Te<sub>3</sub>O<sub>7</sub> (C2, #5) / r²SCAN / volume 15.6 Å³/atom
rock-salt zinc telluride / PBE / calculated band gap 0.00 eV; vs lab value: ZnTe (F-43m): band gap = 2.26 eV (bulk)
CaCN<sub>2</sub> (calcium carbodiimide) (R-3m, #166), +0.75% (0001) biaxial strain / PBEsol / elastic constant C33 203.8 GPa / elastic constant C44 6.99 GPa / energy relative to the unstrained cell 0.443 meV/atom / mean in-plane stress, positive in tension 0.812 GPa / Poisson's ratio (Hill average) 0.375
Ac<sub>2</sub>AsTe (R-3m, #166) / r²SCAN / formation energy -1.84 eV/atom
BaPd<sub>12</sub>B<sub>4</sub> (Im-3, #204) / a learned potential, quasi-harmonic to first order, on a structure that the potential relaxed and DFT didn't / thermal expansion along c at 300 K by a learned potential 10.2 10⁻⁶/K
K<sub>2</sub>PdC<sub>2</sub> (P-3m1, #164), uniaxially strained by +1.5% along [0001] / PET-OMAD-S (machine-learned potential) / mean lattice thermal conductivity at 300 K 5.795 W/(m K) / lattice thermal conductivity across the c axis at 300 K 1.860 W/(m K) / lattice thermal conductivity along the c axis at 300 K 13.67 W/(m K) / mean lattice thermal conductivity at 300 K with a single isotope of each element 5.968 W/(m K)
Li<sub>3</sub>NiNCl (Pmmm, #47) / r²SCAN / volume 15.6 Å³/atom
LuAlO<sub>3</sub> (lutetium orthoaluminate) (P6<sub>3</sub>cm, #185) / r²SCAN / density 7.43 g/cm³ / energy above competing phases 62 meV/atom / cohesive energy 6.84 eV/atom; vs lab value: LuAlO3 (perovskite, Pnma): density = 8.34 g/cm³ (single crystal)
cubic strontium difluoride / PBEsol / lowest optical phonon at the zone centre (negative if imaginary) 216.6 cm⁻¹ / mean lattice thermal conductivity at 300 K 8.737 W/(m K) / mean lattice thermal conductivity at 300 K with a single isotope of each element 8.750 W/(m K); vs lab value: thermal conductivity = 10.5 W/(m K) (260 K)
Tl2PdTe3 (P-3m1) / r²SCAN with the coupling to phonons / Sommerfeld coefficient γ in r2SCAN 12.22 mJ/(mol K²)
GaBPSb (P3m1), -4.5% uniaxial strain along [0001] / AM05 / volume 18.7 Å³/atom
B2 caesium chloride, external pressure of 4.5 GPa / PBEsol (remark: without LO-TO splitting) / highest zone-center phonon frequency 144 cm-1; vs lab value: CsCl (Pm-3m): highest zone-centre phonon = 101 cm⁻¹ (film, far-infrared transmission)
NbMoN2 (Imm2) / r²SCAN / lowest optical phonon at the zone centre (negative if imaginary) 217.9 cm⁻¹
Cs<sub>2</sub>LiPS<sub>4</sub> (Cmc2<sub>1</sub>, #36) / DD-r²SCANH with spin-orbit coupling / calculated band gap 4.92 eV
Al3P2Sb (I-4m2) / PBEsol (remark: doubtful) / mean lattice thermal conductivity at 300 K 24.82 W/(m K) / lattice thermal conductivity across the c axis at 300 K 30.35 W/(m K) / lattice thermal conductivity along the c axis at 300 K 13.77 W/(m K) / mean lattice thermal conductivity at 300 K with a single isotope of each element 25.12 W/(m K)
Gd<sub>2</sub>YH<sub>4</sub> (P-3m1, #164) / r²SCAN / largest atomic moment 7.01 μB / magnetisation 0.00 T / size of the spin polarisation at Fermi level 0.0 % / lead of parallel spins over the best other order -16.9 meV per magnetic atom
NaYVO<sub>4</sub> (P-42<sub>1</sub>m, #113) / r²SCAN+U / net magnetic moment 0.00 μB/atom
alpha-sodium aluminum hexafluoride / HSE06 / calculated least direct gap 9.27 eV
NiGa<sub>3</sub> (P4/mmm, #123) / r²SCAN / net magnetic moment 0.00 μB/atom
MoReS4 (Pm), sheet, 2 layers / vdW-DF-cx / cleavage energy 0.52 J/m2
ThSbAs (I4/mmm, #139) / r²SCAN / phonon-limited resistivity at 300 K along the best direction in r2SCAN 14.71 μΩ cm / ratio of the highest to the lowest resistivity by direction in r2SCAN 1.74 / phonon-limited resistivity at 77 K by Ziman's formula in r2SCAN 3.26 μΩ cm / rise of the phonon-limited resistivity with temperature at 300 K in r2SCAN 0.35 % per K / Drude lifetime of the electrons at 300 K 11.3 fs / plasma energy in r2SCAN 5.02 eV
NaAlS<sub>2</sub> (R-3m, #166) / r²SCAN / formation energy -1.38 eV/atom
hexagonal diamond Si (P63/mmc), -1.5% biaxial strain in the (10-10) plane / modified Tersoff (force field) / energy relative to the unstrained cell 6.466 meV/atom / mean in-plane stress, positive in tension -3.517 GPa
B2 rhodium aluminide, external pressure of 1.5 GPa / r²SCAN (remark: without LO-TO splitting) / highest zone-center phonon frequency 297 cm-1
Li<sub>2</sub>Br<sub>3</sub>O<sub>2</sub>(ClO<sub>2</sub>) (P1, #1) / r²SCAN, of the electrons alone / birefringence 0.602 / refractive index 1.806
hexagonal GST225 (P-3m1, #164) / r²SCAN+rVV10 / density 6.32 g/cm³ / energy above competing phases 20 meV/atom / cohesive energy 3.00 eV/atom; vs lab value: density = 6.441 g/cm³ (trigonal, X-ray density)
Al2S3 (R-3c) / r²SCAN / volume 17.2 Å³/atom
Na<sub>2</sub>Mn(CO<sub>3</sub>)<sub>2</sub> (R-3m, #166) / r²SCAN+U / volume 11.2 Å³/atom
Rb2PdC2 (P-31m) / r²SCAN / volume 26.6 Å³/atom; vs lab value: Rb2PdC2 (P-3m1): volume = 26.30 Å³/atom (diffraction)
Eu2(CO3)F2 (Fmm2) / r²SCAN / density 6.06 g/cm³ / energy above competing phases 84 meV/atom / cohesive energy 5.76 eV/atom
CsLiZrSe<sub>3</sub> (Cmcm, #63) / r²SCAN / density 4.68 g/cm³ / energy above competing phases 0 meV/atom / cohesive energy 4.18 eV/atom
KCaBi (P6<sub>3</sub>/mmc, #194) / HSE06 / calculated least direct gap 0.39 eV